DFT results

Formula  Symmetry  System  Theory  Remark  Result  observed
15R-SiC  -  CB electrons  HSE06 + spin-orbit coupling  -  Seebeck coefficient S at T = 300 K and doping concentration 1e+18 cm⁻³ -466 μV K⁻¹; Seebeck coefficient S at T = 300 K and doping concentration 1e+19 cm⁻³ -271 μV K⁻¹; Seebeck coefficient S at T = 300 K and doping concentration 1e+20 cm⁻³ -105 μV K⁻¹; Seebeck coefficient S at T = 300 K and doping concentration 1e+21 cm⁻³ -24 μV K⁻¹  -
bradaczekite (NaCu4As3O12)  -  -  r2SCAN+U  -  average partial charge on sodium by Bader partitioning 0.90 e; average partial charge on copper by Bader partitioning 1.30 e; average partial charge on arsenic by Bader partitioning 2.82 e; average partial charge on oxygen by Bader partitioning -1.21 e  -
(110)-oriented alpha-PbO2-type SnO2 surface  -  11.0 Å thick film  r2SCAN+D3(BJ)-ATM  -  surface energy 1.65 J/m^2  -
yttrium gallium hydride YGaH6  R-3m  -  vdW-DF2  -  density of electronic states g(E) within roughly 0.2 eV on either side of the Fermi level 0.060 states/eV per atom  -
LuPS4  P21/c  (110) surface, ending in S over 2 S, from the bulk band edges  r2SCAN+rVV10  -  CBM depth below vacuum 4.25 eV  -
HfTeSe  P21/m  -  r2SCAN+rVV10  -  C_abs/V of a small sphere in water (400–700 nm) 19 μm²/μm³; C_abs/V of a small sphere in water (700–1350 nm) 1.6 μm²/μm³  -
Mg-Ag-Sn compound Mg2Ag3Sn  P2/m  -  r2SCAN  -  unscreened free-carrier plasma energy ħω_p 5.16 eV; lowest of the three principal unscreened plasma energies 4.57 eV; ħω of the lowest plasmon 9.30 eV; plasmonic FOM (−Re ε/Im ε) at 633 nm 0.66; solar absorptance at zero transmittance 26 %; visible transmittance T_vis at a film thickness of 10 nm 16 %  -
Ru2LaSi2N  I4/mmm  +1.5% axial strain in the [110] direction  optB88-vdW  -  volume per atom 16.4 Å3/atom  -
CoMnFeP3O12  Pm  -  r2SCAN+U  -  NV (300 K) 1.7e+20 per cm³; separation of the two highest valence bands in the VBM spin channel 0.17 eV; depth of the opposite-spin valence-band top below the VBM 0.02 eV  -
Cu3Au-type Pt3Cr  -  +1.5% (001) biaxial strain, out-of-plane dimension fixed  BEEF-vdW  -  density of electronic states g(E) within roughly 0.2 eV on either side of the Fermi level 1.444 states/eV per atom; spin polarization ratio near the Fermi energy 53.22 %; maximum atom-resolved spin moment 3.003 Bohr magnetons; strain energy 8.159 meV/atom; average in-plane normal stress (+ tensile, − compressive) 5.560 GPa  unstrained Pt3Cr (Pm-3m): ordered moment = 2.88 μB (for Cr, polarized neutron diffraction)
indium antimonide In7Sb  Fm-3m  -  r2SCAN  elastically unstable  11 component of the elastic stiffness tensor in Voigt notation 39.7 GPa; 12 component of the elastic stiffness tensor in Voigt notation 43.8 GPa; 44 component of the elastic stiffness tensor in Voigt notation 8.2 GPa  -
Dy-Fe-Al compound DyFeAl4  P21/m  -  r2SCAN  -  elastic shear modulus 58 GPa; Young's modulus of elasticity 144 GPa  -